{"compound": "rhombohedral CrSnO2", "space_group": "R-3m, #166", "method": "r2SCAN+U", "main component Vzz of the EFG tensor at Cr [×10²¹ V/m²]": 2.12, "electric field gradient asymmetry η at the chromium nucleus": 0.00, "unsigned quadrupole coupling constant (QCC) of Cr [MHz]": 7.71, "highest nuclear quadrupole resonance frequency of chromium [MHz]": 3.85, "main component Vzz of the EFG tensor at Sn [×10²¹ V/m²]": 18.4, "electric field gradient asymmetry η at the tin nucleus": 0.00}
{"compound": "CaRuGe2", "space_group": "P21/m", "method": "r²SCAN", "bulk elastic modulus [GPa]": 96}
{"compound": "monoclinic Sr3Cu2As4", "space_group": "C2/m, #12", "method": "r²SCAN", "L* value": 72, "color coordinate a*": -1, "yellowness (b*)": 1, "colour coordinate C* (CIELAB)": 1}
{"compound": "tetragonal TiSn2O6 (110) surface", "space_group": "P-421m, #113", "method": "r2SCAN+rVV10", "surface IE (semilocal DFT) [eV]": 7.77, "semilocal electron affinity χ = E_vac − EC [eV]": 5.21}
{"compound": "Y2O3", "system": "Si migration by the interstitial mechanism, bixbyite, charge 0", "method": "HSE", "remark": "this method missed its lab check", "barrier to long-range migration in 3D [eV]": 1.48}
{"compound": "CuPN2", "space_group": "I-42d", "experimental value": "a = 4.503, c = 7.616 Å (powder X-ray diffraction)", "method": "HSE", "unit-cell edge length a [angstrom]": 4.483, "unit-cell parameter c [angstrom]": 7.622, "calculated density [g/cc]": 5.313, "mean NN distance [angstrom]": 1.757, "shortest N–neighbor distance in the first coordination shell [angstrom]": 1.637, "maximum distance from N to its first-shell neighbors [angstrom]": 1.637}
{"compound": "glassy ZrAlHfNbOx (Zr:Al:Hf:Nb = 50:28:16:6)", "method": "r2SCAN+rVV10", "remark": "a learned potential made the glass", "mass density (ρ) [g/cc]": 5.69}
{"compound": "monoclinic Ca5GaBi6", "space_group": "C2/m, #12", "method": "r2SCAN+rVV10", "bare Drude plasma energy [eV]": 4.95, "lowest principal unscreened plasma frequency [eV]": 1.93, "lowest plasmon frequency [eV]": 11.73, "Q_LSP (−ε′/ε″) at 633 nm": 0.25, "total solar absorptance of an opaque surface [%]": 35, "fraction of daylight transmitted by a 10-nm-thick film [%]": 35}
{"compound": "vacancy-ordered double perovskite Cs2SnBr6", "space_group": "Fm-3m, #225", "method": "r2SCAN+rVV10 and r2SCAN", "conduction-band Fröhlich electron–phonon coupling constant": 2.25, "polaron binding energy for electrons [meV]": 35, "polaron-renormalized electron effective mass [m₀]": 0.56, "Fröhlich coupling constant α for holes": 4.80, "E_bind of the hole polaron [meV]": 77, "polaron-renormalised hole mass [m₀]": 6.4}
{"compound": "Ba4Nb2WO12", "space_group": "R3m", "method": "r²SCAN", "remark": "signs depend on the cell's orientation", "frequency-doubling coefficient d33 [pm/V]": -3.18, "frequency-doubling coefficient d22 [pm/V]": 0.73, "frequency-doubling coefficient d31 [pm/V]": 0.27}
{"compound": "Sr2NF", "space_group": "Fd-3m", "method": "r²SCAN", "conduction-band Fröhlich electron–phonon coupling constant": 2.03, "polaron binding energy for electrons [meV]": 98, "polaron-renormalized electron effective mass [m₀]": 0.59, "mean LO phonon frequency ωLO [meV]": 47}
{"compound": "orthorhombic MgPt2Cu", "space_group": "Cmmm, #65", "method": "r²SCAN", "unsigned quadrupole coupling constant (QCC) of Cu [MHz]": 5.57, "highest nuclear quadrupole resonance frequency of copper [MHz]": 2.79}
{"compound": "tetragonal ZrTiRu", "space_group": "P4/nmm, #129", "method": "r²SCAN", "R at λ = 450 nm [%]": 55, "R at λ = 550 nm [%]": 55, "R at λ = 633 nm [%]": 56, "R at λ = 650 nm [%]": 57}
{"compound": "hexagonal Pr2Co2I", "space_group": "P63/mmc, #194", "method": "r2SCAN+rVV10", "magnetic moment at the praseodymium sites with 4f moments omitted [μB]": -0.11, "magnetic moment at the cobalt sites with 4f moments omitted [μB]": 1.71}
{"compound": "Hf4AuGaN2", "space_group": "P-6m2", "system": "Ge substituting for Ga, 1 in 4", "method": "HSE", "substitution energy [eV]": 0.00}
{"compound": "trigonal VTeS", "space_group": "P3m1, #156", "method": "r2SCAN+rVV10", "N(EF) including spin-orbit coupling [per eV per atom]": 0.31}
{"compound": "delafossite LaCuO2", "experimental value": "volume = 18.10 Å³/atom (diffraction)", "method": "r2SCAN+U", "volume [Å^3/atom]": 18.1}
{"compound": "cubic TiCu2Al (110) surface", "space_group": "Fm-3m, #225", "system": "6.3 Å film", "method": "r²SCAN", "specific surface energy [J/m2]": 1.96}
{"compound": "ScIr6Ga5", "space_group": "Cmmm", "method": "r²SCAN", "Im ε_inter at ħω = 0.5 eV": 30, "Im ε_inter at ħω = 0.75 eV": 30, "Im ε_inter at ħω = 1 eV": 27, "Im ε_inter at ħω = 1.25 eV": 22, "Im ε_inter at ħω = 1.5 eV": 18, "Im ε_inter at ħω = 2 eV": 17}
{"compound": "orthorhombic Mg4TeS2Se", "space_group": "Pmm2, #25", "method": "optB88-vdW", "elastic Debye temperature θD [K]": 274.1}
{"compound": "amorphous Ge17As8Se45Te30", "method": "r2SCAN with HSE06's shift", "remark": "a learned potential made the glass", "n at 1550 nm": 3.031}
{"compound": "YAlO3", "space_group": "Pnma", "system": "-1.2% uniaxial strain along [100]", "method": "GGA-PBEsol", "remark": "without LO-TO splitting", "highest-frequency Γ mode without LO–TO splitting [1/cm]": 724}
{"compound": "orthorhombic RbInGeTe3", "space_group": "Cmcm, #63", "method": "r2SCAN+rVV10", "Bader volume averaged over Rb sites [Å³]": 29.6, "Bader volume averaged over In sites [Å³]": 22.1, "Bader volume averaged over Ge sites [Å³]": 20.5, "Bader volume averaged over Te sites [Å³]": 44.5}
{"compound": "MgRuTaO6", "space_group": "P42nm", "method": "r²SCAN", "ΔE_hull [meV atom⁻¹]": 35, "cohesive energy Ec [eV/atom]": 5.97, "calculated density [g/cc]": 6.72, "formation energy E_f calculated with spin–orbit coupling (SOC) [eV/atom]": -2.299}
{"compound": "ZrSe5", "space_group": "Cmcm", "system": "sheet, 1 layer", "method": "PET-OMAD-S+D3(BJ) (machine-learned potential)", "cleavage energy Ecl [J/m2]": 0.56}
{"compound": "rhombohedral LaZnSbN", "space_group": "R3m, #160", "method": "GGA-PBEsol", "volume [Å^3/atom]": 22.3}
{"compound": "SnGeTe2S2", "space_group": "C2", "method": "r²SCAN", "me* [m₀]": 0.39}
{"compound": "Cs2Al2As2O7", "space_group": "Imm2", "method": "r²SCAN", "stiffness coefficient c44 [GPa]": 11.9, "stiffness coefficient c55 [GPa]": 31.3, "stiffness coefficient c66 [GPa]": 18.6}
{"compound": "orthorhombic Ac2CuSbTe5", "space_group": "Pnma, #62", "method": "r²SCAN", "electronic dielectric constant": 14.80, "min. optical phonon freq. (Γ point) [1/cm]": 15, "highest phonon frequency at Γ with the non-analytical term correction [1/cm]": 188, "mean Born effective charge Z* of antimony [e]": 4.96, "greatest of the three principal refractive indices": 3.99}
{"compound": "tetragonal Mg3BeTe4", "space_group": "I-42m, #121", "method": "r²SCAN", "net spin moment [μ_B/atom]": 0.00}
{"compound": "Cr3SiTe3", "space_group": "Cm", "method": "r²SCAN", "calculated density [g/cc]": 6.01, "E_compound − E_competing phases [meV atom⁻¹]": 481, "cohesive energy Ec [eV/atom]": 3.06, "N(EF) [per eV per atom]": 0.54}
{"compound": "tetragonal Ca2Bi", "space_group": "I4/mmm, #139", "method": "r2SCAN + SOC", "remark": "The undoped crystal's own electrons and holes change the coefficient by 10 μV/K or more up to 10¹⁹ per cm³ at 300 K, up to 10²⁰ at 600 K and up to 10²¹ at 900 K, and the second set's often at heavier doping and lower temperature too. Those values, of which some even have their sign reversed, hang on the gap, and on giving electrons and holes the same relaxation time. r2SCAN usually makes a gap too narrow. HSE06 gives these bands a gap of 0.44 eV", "intrinsic S at room temperature [μV/K]": -75, "intrinsic S at 600 K [μV/K]": -93, "intrinsic S at 900 K [μV/K]": -102}